Computed values

Calculations on Ca2Co3O8 (P-1) (at 600 K) with r2SCAN+U yield an intragrain lattice thermal conductivity along a for a grain size of 100 nm of 6.9 W m-1 K-1, a lattice thermal conductivity along the b axis within a single 100 nm grain of 6.7 W m-1 K-1 and a lattice thermal conductivity along the c axis within a single 100 nm grain of 4.8 W m-1 K-1.

Calculations on the (10-12) surface of ZnPtSbO6 (P-31c) (ending in 2 O over 2 O and PtSb) with DFT (r2SCAN) yield a work function φ of 6.88 eV.

Calculations on Nb₅Cu₄Si₄ (I4/m) with DFT (r2SCAN) yield an atomic volume of 14.3 A^3/atom. Measurements on Nb5Cu4Si4 (I4/m) find a volume of 14.38 Å³/atom (diffraction).

With r2SCAN+rVV10, we obtain for CsAuPuSe₃ (Cmcm) a net magnetic moment μ of 0.00 Bohr magnetons per atom.